First-principles data

Within r2SCAN+rVV10, wurtzite cadmium selenide in P6_3mc is found to have a static dielectric constant ε0 of 9.6. In experiments on CdSe (P63mc), the static permittivity is 10.6 (wurtzite, 300 K).
Within r²SCAN, hexagonal close-packed osmium (at 4.5 GPa) is found to have a V/N of 13.9 A^3/atom. When Os (P63/mmc) at ambient pressure is measured, the volume is 13.98 Å³/atom (diffraction).
Within r²SCAN, Nb4VSi3 in I4/mcm is found to have a V/N of 15.3 A^3/atom.
Within PW91, La2NiS4 in I4/mmm is found to have a magnetic moment per atom of 0.12 μB/atom.